Calculated properties

[r2SCAN+rVV10] a-Ge40Se35Ga25 (remark: a learned potential made the glass; this method failed its lab check; its conductivities tend to be low): Allen-Feldman thermal conductivity at 300 K = 0.294 W/(m K), thermal diffusivity at 300 K = 0.184 mm²/s
[DFT (r2SCAN)] Ir2Cu3Zn4 (C2/m): elastic constant (C11) = 259 GPa, elastic constant (C12) = 158 GPa, elastic constant (C13) = 113 GPa, elastic constant (C22) = 227 GPa, elastic constant (C23) = 138 GPa, elastic constant (C33) = 260 GPa
[DFT (r2SCAN)] IrRu2Ba3O9 (R-3m): plasma frequency = 0.91 eV, rms Fermi velocity = 1.50 ×10⁵ m/s, resistivity times mean free path = 96.3 ×10⁻¹⁶ Ω m², lowest plasma frequency = 0.13 eV, highest plasma frequency = 1.11 eV, resistivity times mean free path along best axis = 64.7 ×10⁻¹⁶ Ω m²
[DFT (r2SCAN)] Ta2GdLaO8 (P-1), superlattice period 2 + 2: net moment = 0.58 μB/atom
[DFT (PBEsol)] SnLa2MgO6 (R-3), ε_[0001] = +2.4%, uniaxial: lowest optical phonon at the zone centre (negative if imaginary) = -66.93 cm⁻¹, mean electronic relative permittivity = 4.665, long-wavelength refractive index (mean over directions) = 2.160, birefringence (extraordinary less ordinary index) = -0.074
[r2SCAN with spin–orbit coupling] ordered In0.5Al0.5Sb (R3m), valence-band holes (remark: The undoped crystal's own electrons and holes change the coefficient by 10 μV/K or more up to 10¹⁸ per cm³ at 900 K, and the second set's often at heavier doping and lower temperature too. Those values hang on the gap, and on giving electrons and holes the same relaxation time. r2SCAN usually makes a gap too narrow. HSE06 gives these bands a gap of 0.91 eV): Seebeck coefficient at 300 K (doping 1e+18 per cm³) = 317 μV/K, Seebeck coefficient at 300 K (doping 1e+19 per cm³) = 158 μV/K, Seebeck coefficient at 300 K (doping 1e+20 per cm³) = 79 μV/K
[AMSET without the carriers' screening of phonons (r2SCAN's bands fitted to HSE06's, with spin-orbit coupling)] Li2SiSe3 (Cc): mobility of electrons at 600 K by AMSET = 3 cm²/(V s), peak power factor with electrons at 600 K by AMSET = 5.9 μW/(cm K²), Seebeck coefficient with 10¹⁹ electrons per cm³ at 600 K by AMSET = -516 μV/K, peak figure of merit with electrons at 600 K for an assumed lattice = 0.30, mobility of electrons at 600 K by AMSET along the second-best axis = 2 cm²/(V s), rate at which polar phonons scatter electrons in the pure crystal at 600 K = 270.1 per ps
[PBEsol+D3(BJ)] CsRbZn2As2 (P-3m1): energy of formation = -0.41 eV/atom
[r2SCAN+rVV10] FeTe (Cmme): bulk over shear modulus = 1.35, longitudinal sound speed = 2.79 km/s, transverse sound speed = 1.70 km/s, mean sound speed = 1.88 km/s, Debye temperature = 191 K, minimum lattice thermal conductivity = 0.40 W/(m K)
[DFT (r2SCAN)] ordered PtSe0.5S0.5 (P-4m2): rms displacement along one axis at 0 K (Pt) = 0.030 Å, rms displacement along one axis at 0 K (Se) = 0.035 Å, rms displacement along one axis at 0 K (S) = 0.042 Å
[hybrid DFT (HSE06)] zinc-blende SiGe (F-43m), P on Si's site next to interstitial H, an ordered alloy (remark: P_Si(+1) can rearrange into a lower defect): binding energy (positive if they attract) (P_Si(+1) + H_i(-1) → P_Si–H_i(0)) = 0.43 eV
[r2SCAN+rVV10] IrPtS4 (C2/m), 193Ir Mössbauer resonance: isomer shift against Ir metal (Ir) = -0.23 mm/s
[HSE06 fit to orders, Monte Carlo] CoAs2O6 (P-31m), transition: Néel: Néel temperature by the fit to orders in HSE06 = 18 K; vs experimental value: Néel temperature = 20 K
[DFT (r2SCAN)] Pt3RhCa2Sb4 (P-4m2): volume = 22.4 Å³/atom
[DFT (PBEsol)] AlFe5Ti6 (Immm): volume = 12.9 Å³/atom
[DFT (PBEsol)] Ga2Ni3Co3Nb4 (Pm): volume = 12.9 Å³/atom